First-principles data

hexagonal MgIn2N2 (P63/mmc, no. 194) was studied in r2SCAN+rVV10, where its bulk elastic modulus equals 119 GPa.
rutile CoF2 was studied in vdW-DF-cx, where its bulk elastic modulus equals 110 GPa. As measured, CoF2 (P42/mnm) has a bulk modulus of 108.7 GPa.
Within PBEsol, monoclinic PtAuAg2 (C2/m, no. 12) is found to have a bulk elastic modulus of 171 GPa.
In2Te5(II) was studied in r2SCAN+rVV10, where its bulk elastic modulus equals 19 GPa.
Within PET-OMat-S (machine-learned potential), cubic Mo2IrNiSi2 (F-43m, no. 216) is found to have a bulk elastic modulus of 193 GPa.
Within r2SCAN, tetragonal Sr8Y (I4/mmm, no. 139) is found to have a bulk elastic modulus of 14 GPa.
Within r2SCAN, orthorhombic V2Si (Pnma, no. 62) is found to have a bulk elastic modulus of 142 GPa.
Within r2SCAN, monoclinic Sc8RuAg2 (C2/m, no. 12) is found to have a bulk elastic modulus of 71 GPa.
orthorhombic Y3SbAs2 (Immm, no. 71) was studied in r2SCAN+rVV10, where its bulk elastic modulus equals 76 GPa.
Within r2SCAN, orthorhombic Mg2CdSe3 (Cmc21, no. 36) is found to have a bulk elastic modulus of 50 GPa.
SrMgZn (P4/nmm) was studied in HSE06, where its bulk elastic modulus equals 28 GPa.
tetragonal Ag4TeSe5 (I4/m, no. 87) was studied in r2SCAN+rVV10, where its bulk elastic modulus equals 75 GPa.
La2CoAu (Amm2) was studied in r2SCAN, where its bulk elastic modulus equals 61 GPa.
Ba3Ga2Sb4 (C2/m) was studied in r2SCAN+rVV10, where its bulk elastic modulus equals 35 GPa.
Al2S2Se (Imm2) was studied in PET-OMAD-S+D3(BJ) (machine-learned potential), where its bulk elastic modulus equals 40 GPa.
Within r2SCAN+U, perovskite TmCrO3 is found to have a bulk elastic modulus of 215 GPa.
Within WC, rock-salt PbS is found to have a bulk elastic modulus of 63 GPa. Experimentally, PbS (Fm-3m) has a bulk modulus of 62.2 GPa (300 K).
ScZrN2 (R-3m) was studied in r2SCAN, where its bulk elastic modulus equals 237 GPa.
Within PBEsol, orthorhombic SiGe (Pnnm, no. 58) (at the lattice parameters of SiSn) is found to have a bulk elastic modulus of 22 GPa.
Within r2SCAN, Ti5Al2C2N (R-3m) is found to have a bulk elastic modulus of 166 GPa.
Within r2SCAN, tetragonal Rb2ZnF5 (P4/mmm, no. 123) is found to have a bulk elastic modulus of 26 GPa.
Within r2SCAN, Sc2AlCrS6 (R3) is found to have a bulk elastic modulus of 92 GPa.
trigonal CaPtGeO6 (P-31c, no. 163) was studied in r2SCAN, where its bulk elastic modulus equals 118 GPa.
Within r2SCAN, tetragonal MgAl2GeN4 (I-42m, no. 121) is found to have a bulk elastic modulus of 189 GPa.